Formula & Space group & System & Theory & Remark & Result & experiment \\
\hline
Cr1 Lu1 O4 & I4$_1$22, no. 98 & - & r²SCAN+U & - & ratio of bulk to shear moduli (K/G) 2.69; P-wave velocity V$_P$ 5.90 km/s; transverse elastic wave velocity v$_t$ 2.94 km/s; average sound velocity 3.30 km/s; Debye temp. 422 K; minimum phonon thermal conductivity 1.2 W/m-K & - \\
Zr2Ni2Cu2InAl & P-4m2 & - & DFT-r2SCAN & - & imaginary part of the interband dielectric function at 3 eV 15; imaginary part of the interband dielectric function at 5 eV 11 & - \\
Ag2 Zn9 Zr1 & R$\bar{3}$m, no. 166 & - & DFT-r2SCAN & - & L* 79; a* (CIELAB colour) 4; CIE b* -2; CIELAB chroma C* 4 & - \\
Fm-3m PaN(111) on Fm-3m MgO(100) & - & - & r²SCAN+rVV10 & this method failed a lab check: work of separation & interface separation energy 1.15 J m⁻² & - \\
Ba4LuPt3O12 & C2/m & - & DFT-r2SCAN & - & number of electrons in occupied 5p states per Ba atom 5.9; occupied Ba 5p band center relative to the Fermi level -11.52 eV; number of electrons in occupied 5d states per Lu atom 1.4; occupied Lu 5d band center relative to the Fermi level -3.29 eV; number of electrons in occupied 4f states per Lu atom 14; occupied Lu 4f band center relative to the Fermi level -2.20 eV & - \\
Ca2PdGe3 & P6/mmm & neutral Ca vacancy, site 1a at 0 0 0, Ca-rich & DFT-r2SCAN & - & formation energy of the unrelaxed defect 3.58 eV; net moment change 0.0 μ_B & - \\
Cu1 Ga1 Hf1 Rh1 & F$\bar{4}$3m, no. 216 & - & DFT-r2SCAN & - & V/N 15.1 Å³ per atom & - \\
triiron tetraselenide & C2/m, no. 12 & - & PET-OMat-S (machine-learned potential) & - & V/N 16.5 Å³ per atom & volume 17.70 Å³/atom (diffraction) \\
Y2Sc4Te9 & P-3c1 & - & r²SCAN+rVV10 & - & shear modulus G 23.0 GPa; elastic modulus 60.2 GPa; Poisson ratio 0.31; ρ$_{calc}$ 5.24 g/cm³; bulk modulus 52.1 GPa; universal elastic anisotropy index 0.38 & - \\
O5 Ti2 Y1 & Pmn2$_1$, no. 31 & - & r²SCAN+DMFT at 600 K with no U on the anions & - & DMFT absorption onset (α = 5 μm⁻¹) in the insulating state 5.2 eV; fraction of incident solar energy absorbed by the 200 nm insulating layer in DMFT 32 %; absorption coefficient at a wavelength of 633 nm from dynamical mean-field theory 3.7 per μm; DMFT reflectance at 633 nm 12 %; E$_g$ (paramagnetic, DMFT optics) 1.2 eV & - \\
Cl6 Cu1 Rb1 V1 & C2, no. 5 & - & r²SCAN+U+rVV10 & - & CBM effective mass 11.00 mₑ & - \\
Ag1 Ba8 Sr2 & C2/m, no. 12 & - & DFT-r2SCAN & - & cohesive energy 2.13 eV atom⁻¹; ρ$_{calc}$ 3.42 g/cm³ & - \\
α-PbO2-type tin dioxide & Pbcn, no. 60 & - & GW (G₀W₀@r²SCAN) & - & computed minimum direct band gap 3.60 eV; spectral weight of the quasiparticle peak at the VBM 0.77; quasiparticle residue at the bottom of the conduction band 0.84; computed band gap in the presence of spin-orbit coupling 3.60 eV; computed spin-orbit-corrected direct band-gap energy 3.60 eV & SnO2 (Pbcn): band gap 3.74 eV (film, optical transmission) \\
As1 Ge1 Se1 & Pnna, no. 52 & - & r²SCAN+rVV10 & - & ΔE$_{hull}$ 0.0 meV/atom; cohesive energy 3.48 eV atom⁻¹; ρ$_{calc}$ 4.88 g/cm³ & density 5.03 g/cm³ (X-ray density, X-ray diffraction) \\
Li3 Ni5 O10 & P1, no. 1 & double counting: following, kelvin: 600 & PBEsol+DMFT at 600 K & - & magnetic-ion PDOS normalized to the total DOS at the poorer DMFT gap edge (0 when the gap is absent or determined by a wide band) 9 % & - \\
Cs2 Hg1 Si1 Te4 & I$\bar{4}$2m, no. 121 & - & r²SCAN+rVV10 & - & tellurium electric field gradient (V$_{zz}$) 46.4 ×10²¹ V/m²; EFG asymmetry parameter η at the Te site 0.89 & - \\